| Compound | Symmetry | System | Method | Volume per atom [Å³ per atom] | experiment |
|---|---|---|---|---|---|
| Cu | Fm-3m | +1.6% biaxial strain in the (001) plane | GGA-PBE | 12.1 | unstrained Cu (Fm-3m): volume = 11.81 Å³/atom (diffraction) |